Computed values

ErI6In2K (R3, No. 146); r2SCAN+rVV10; CBM effective mass 2.10 m_e
FeGeTa (Pnma, No. 62); r2SCAN; principal plasma energy ratio ħω_p,mid/ħω_p,max 0.96; flat-surface solar absorptance 45 %; luminous transmittance in daylight (10 nm film) 25 %; negative of the ratio of the real to the imaginary part of the permittivity at 633 nm 0.00; 633 nm reflectivity 51 %; reflectance contrast between polarisations at 633 nm 4 points
Cd3SeTe2 (Cc, No. 9), N on the Te site, Wyckoff position 4a at (0.38, 0.25, 0.64), chemical potentials most favourable to the defect; r2SCAN+rVV10 with HSE06 band edges; defect formation energy with E_F halfway between the VBM and CBM 2.91 eV
SnZn11 (I41/amd, No. 141); r2SCAN; enthalpy of formation 0.1 eV atom⁻¹
CaP3Pd4 (P4/mmm, No. 123); r2SCAN; worst-axis ρ_0λ 14.1 ×10⁻¹⁶ Ω m²
S5ScY4 (I4/mmm, No. 139); r2SCAN; unscreened Drude plasma frequency ħω_p 6.31 eV; minimum unscreened ħω_p over polarizations 6.12 eV; lowest-energy plasmon 3.02 eV; above-plasmon transparency window width 0.00 eV; negative of the ratio of the real to the imaginary part of the permittivity at 633 nm 3.5; solar absorptance of an opaque sample 22 %
F6Na3Sc (P21/c, No. 14); r2SCAN+rVV10; volume 13 Å3/atom; vs experiment: volume = 13.20 Å³/atom (diffraction)
As2O6V (P1, No. 1); r2SCAN+U; calculated energy band gap 0.5 eV
ordered Hg0.25Zn0.75S0.25Se0.75 (P1, No. 1); HSE06; calculated maximum gap around the Fermi energy 1.541 eV; calculated electronic gap between occupied and empty levels 1.541 eV
HoRh (100) on a calcium oxide (100) substrate, coincidence cell 2; r2SCAN+rVV10 (remark: this method failed a lab check: work of separation); W_sep 1.59 J/m^2
MoNb10O40PdSr8Tl4 (P4/m, No. 83); r2SCANh; calculated SOC-corrected band gap 1.84 eV; theoretical density 5.91 g cm⁻³; E_hull (compound itself excluded from the hull) 31 meV per atom
AlCrFe2 (P4mm, No. 99); r2SCAN; volume 12 Å3/atom
ordered SnS1.5Te0.5 (P-3m1, No. 164), ε_biax = +1% in the (0001) plane, all other strains zero; SevenNet-0+D3(BJ) (machine-learned potential); lowest zone-centre optic mode frequency (negative when imaginary) 42.53 cm-1
rhombohedral Ca3O5Si, p-type carriers; HSE06 with spin–orbit coupling; maximum S²σ/τ at room temperature 8.8 ×10¹⁰ W/(m K² s); maximum S²σ/τ at 600 K 8.5 ×10¹⁰ W/(m K² s); maximum S²σ/τ at 900 K 6.9 ×10¹⁰ W/(m K² s)
FeNb2PtSn2 (I-42d, No. 122), (100) in-plane biaxial strain of -1.5%; r2SCANh; calculated direct band gap 1.298 eV; strain-induced change in total energy 8.313 meV per atom; average in-plane normal stress (+ tensile, − compressive) -4.816 GPa
ordered AlP0.8As0.2 (I-4m2, No. 119); GFN1-xTB (tight binding); lowest zone-centre optic mode frequency (negative when imaginary) 70.67 cm-1